First-principles data

With r²SCAN, we obtain for V2Re2RuSi [Cmmm] a calculated Eg of 0.0 eV.

With PBE, we obtain for PbSb2O6-type SrSb2O6 (-3.6% biaxial strain in the (0001) plane, other dimensions held) a total (electronic + ionic) dielectric constant of 9.

With r²SCAN, we obtain for NaLi5Sn2 [I-42d] a minimum ħω_p over polarizations of 3.63 eV, a solar absorptivity of a planar surface of 39 %, a plasmonic figure of merit −ε′/ε″ at 633 nm of 0.00, a reflectivity at 633 nm of 17 %, a reflectivity difference ΔR between polarisations at λ = 633 nm of 20 points and a middle principal plasma frequency normalised by the highest of 0.86.

Calculations on MgS2O6 [P2_1/c] with r²SCAN yield a crystal density of 2.62 g/cm^3, a decomposition energy ΔEd (compound minus competing phases) of 32 meV atom⁻¹ and a cohesive energy of the solid of 4.51 eV atom⁻¹.

With LDA, we obtain for A15 V3Ir (remark: without LO-TO splitting) a highest-frequency Γ mode without LO–TO splitting of 337 cm^-1.

With TPSS, we obtain for AlGa3O6 [Cm] (+1% biaxial strain in the (010) plane) a hole effective mass mh* harmonically averaged over directions of 3.304 m₀.

Calculations on BaMnGe [Amm2] with a learned potential, on a structure that the potential relaxed and DFT didn't yield a volume after relaxation with a machine-learning interatomic potential instead of DFT of 27.30 Å^3/atom, a formation energy from a machine-learning potential on its own relaxed structure without DFT relaxation of -0.379 eV atom⁻¹ and a machine-learned force field energy above the hull of competing phases (MLFF-optimised geometry, not optimised by DFT) of 75 meV atom⁻¹. As measured, BaMnGe (P4/nmm) has a volume of 26.93 Å³/atom (diffraction).

Calculations on FeAs2 [Pnnm] (+3% uniaxial strain along [100]) with LDA (VWN) yield a calculated Eg of 0.2 eV. As measured, unstrained FeAs2 (marcasite/loellingite type, Pnnm) has a band gap of 0.22 eV (thermal gap, from slope Eg/2kT, intrinsic above 170 K, resistivity vs temperature).

With r²SCAN, we obtain for PbSi3O8 [Immm] an electron DOS mass of 0.35 m₀, a m*e along the lightest axis of 0.29 m₀, an effective electron mass mn* in the direction of largest mass of 0.49 m₀, an interband spacing to the next-higher band at the electron band edge of 2.21 eV, a m*_DOS,h of 1.60 m₀ and a mh* along the lightest direction of 1.19 m₀.

With PBEsol, we obtain for SrBi3 [Pm-3m] (remark: doubtful) a density of electronic states g(E) within roughly 0.2 eV on either side of the Fermi level of 0.483 states/eV per atom and a mean magnitude of the group velocity on the Fermi surface of 9.202 10⁵ m/s.

Calculations on NaLiEu2As2 [Ibam] with r²SCAN yield a highest magnetic moment on any atom of 6.87 Bohr magnetons, a magnetic polarization J of 1.12 T, a magnitude of the spin polarization at the Fermi level of 100 % and an E(lowest non-FM order) − E(FM) of 1 meV per magnetic atom.

Calculations on a (1 1 2)-oriented surface of Be2TeSe [P-4m2] with r2SCAN+rVV10 yield a surface semi-local DFT ionization potential (IP) of 5.53 eV and a semilocal electron affinity χ = E_vac − EC of 3.42 eV.

With PBE, we obtain for CaAl2ZrO6 [P4/mmm] (on the lattice of SrAl2ZrO6) a hole effective mass mh* harmonically averaged over directions of 0.789 m₀.

Calculations on HfWO5 [Pmc2_1] with r²SCAN (remark: doubtful: it includes the strain energy of another functional's geometry) yield a formation enthalpy of -2.6 eV atom⁻¹.

With PBEsol, we obtain for LiAl3 [P6_3/mmc] a crystal density of 2.27 g/cm^3 and a DOS at the Fermi level of 0.34 per eV per atom.

Calculations on C3O3N3Cl3 [R-3c] with r2SCAN+D4 yield an average volume per atom of 17 Å^3/atom.

With r²SCAN, we obtain for BaCu4S3 [Cmcm] an average volume per atom of 18 Å^3/atom. When it is measured, the volume is 18.24 Å³/atom (diffraction).

With r2SCAN+rVV10, we obtain for GdTiSi [P4/nmm] a highest magnetic moment on any atom of 7.31 Bohr magnetons, a magnetic polarization J of 0.00 T, a magnitude of the spin polarization at the Fermi level of 0.0 % and an E(lowest non-FM order) − E(FM) of -15 meV per magnetic atom.

With a calculation of effective masses (r2SCAN on HSE06's structure, without spin-orbit coupling), we obtain for Hf2N2Se [P6_3/mmc] a mh* along the lightest direction of 0.30 m₀, an effective hole mass mh* along the direction of largest mass of 0.63 m₀, a vertical energy spacing from the valence band edge to the next band below of 0.22 eV, a minimum energy separation to the next conduction band for states near the CBM of 0.43 eV, a minimum splitting between the top two valence bands near the VBM of 0.14 eV and a mean m* of the heavier charge carrier (r²SCAN) of 0.46 m₀.

With r²SCAN, we obtain for TlYTe2 [R-3m] a net magnetization of 0.0 μB per atom.

Calculations on NaCuMn2O6 [Cmcm] with r2SCAN+rVV10 yield a bulk modulus of 88 GPa.

Calculations on ZrTaN3 [Pnma] with HSE06 yield a calculated minimum vertical gap between the valence and conduction bands of 2.08 eV.

With r²SCAN, we obtain for NbRuP [Pnma] an average volume per atom of 14 Å^3/atom.

Calculations on MnCl [P-3m1] with r2SCAN+rVV10 yield a calculated Eg of 1.1 eV.

With PBE, we obtain for ScNbCS [R3m] (-0.8% uniaxial strain along [0001]) a calculated Eg of 0.0 eV.

Calculations on Ni2As [P-62m] with r²SCAN yield an elastic shear modulus of 25 GPa and a Young's modulus of 73 GPa.

With HSE06, we obtain for NaTaP2 [R-3m] a calculated Eg of 0.0 eV.

With PBEsol, we obtain for InGaN2 [P3m1] (+1.2% biaxial strain in the (0001) plane) a hole effective mass mh* harmonically averaged over directions of 0.137 m₀, a GH of 70.53 GPa, a Hill-averaged Young's modulus of 182.0 GPa, an elastic stiffness c11 of 236.8 GPa and an elastic stiffness c12 of 96.13 GPa.

With r2SCAN+rVV10, we obtain for CrNbF6 [R-3] a highest magnetic moment on any atom of 2.69 Bohr magnetons, a magnetic polarization J of 0.58 T and an E(lowest non-FM order) − E(FM) of 26 meV per magnetic atom.

With r²SCAN, we obtain for YPd2Si2 [I4/mmm] a formation enthalpy of -1.0 eV atom⁻¹.

With r2SCAN+U, we obtain for LiCuCoF6 [Pc] a current spin polarization along the optimal direction of 0.0 %, a max. AM spin splitting of 0.00 eV, an average altermagnetic spin splitting of 0.000 eV and an energy gain of the most stable altermagnetic configuration over the lowest non-altermagnetic one of -31.7 meV per magnetic atom.

With r²SCAN, we obtain for CaPbF6 [Fm-3m] a crystal density of 3.74 g/cm^3, a decomposition energy ΔEd (compound minus competing phases) of 8 meV atom⁻¹ and a cohesive energy of the solid of 4.17 eV atom⁻¹.